Within PBEsol, at 300 K with vibrations, Nd3Gd(BO3)4 (No. 6) is found to have a V(300 K) from PBEsol including phonons of 11.57 Å3/atom.
epsilon-TiH2 (I4/mmm) was studied in PBEsol, at 300 K with vibrations, where its V(300 K) from PBEsol including phonons equals 7.19 Å3/atom. When TiH2 (I4/mmm) is measured, the volume is 7.25 Å³/atom (diffraction).
Ru2NbAl (No. 225) was studied in PBEsol, at 300 K with vibrations, where its V(300 K) from PBEsol including phonons equals 14.46 Å3/atom. In the lab, it shows a volume of 14.43 Å³/atom (diffraction).
LaB2C4 (No. 51) was studied in PBEsol, at 300 K with vibrations, where its V(300 K) from PBEsol including phonons equals 11.35 Å3/atom.
Within PBEsol, at 300 K with vibrations, LuRhPdGe2 (No. 119) is found to have a V(300 K) from PBEsol including phonons of 17.21 Å3/atom.
Within PBEsol, at 300 K with vibrations, CaB2C6 (No. 191) is found to have a V(300 K) from PBEsol including phonons of 11.50 Å3/atom.
MgCrHf2N4 (No. 119) was studied in PBEsol, at 300 K with vibrations, where its V(300 K) from PBEsol including phonons equals 10.61 Å3/atom.
Li2Ti3CuBi3 (No. 193) was studied in PBEsol, at 300 K with vibrations, where its V(300 K) from PBEsol including phonons equals 19.12 Å3/atom.
Mg3Rh5 (No. 229) was studied in PBEsol, at 300 K with vibrations, where its V(300 K) from PBEsol including phonons equals 14.46 Å3/atom.
Mg4Rh7P6 (No. 229) was studied in PBEsol, at 300 K with vibrations, where its V(300 K) from PBEsol including phonons equals 14.17 Å3/atom. Experiment gives it a volume of 14.18 Å³/atom (diffraction).
Within PBEsol, at 300 K with vibrations, V3RuP4 (No. 64) is found to have a V(300 K) from PBEsol including phonons of 13.14 Å3/atom.
anatase TiO2 was studied in PBEsol, at 300 K with vibrations, where its V(300 K) from PBEsol including phonons equals 11.42 Å3/atom. In experiments on it, the volume is 11.37 Å³/atom (298 K, diffraction).
Within PBEsol, at 300 K with vibrations, YOs4P12 (Im-3) is found to have a V(300 K) from PBEsol including phonons of 15.42 Å3/atom.
Within PBEsol, at 300 K with vibrations, HoMg (Pm-3m) is found to have a V(300 K) from PBEsol including phonons of 26.19 Å3/atom. In the lab, it shows a volume of 26.79 Å³/atom (diffraction).
Within PBEsol, at 300 K with vibrations, NpCoB4 (No. 55) is found to have a V(300 K) from PBEsol including phonons of 9.22 Å3/atom.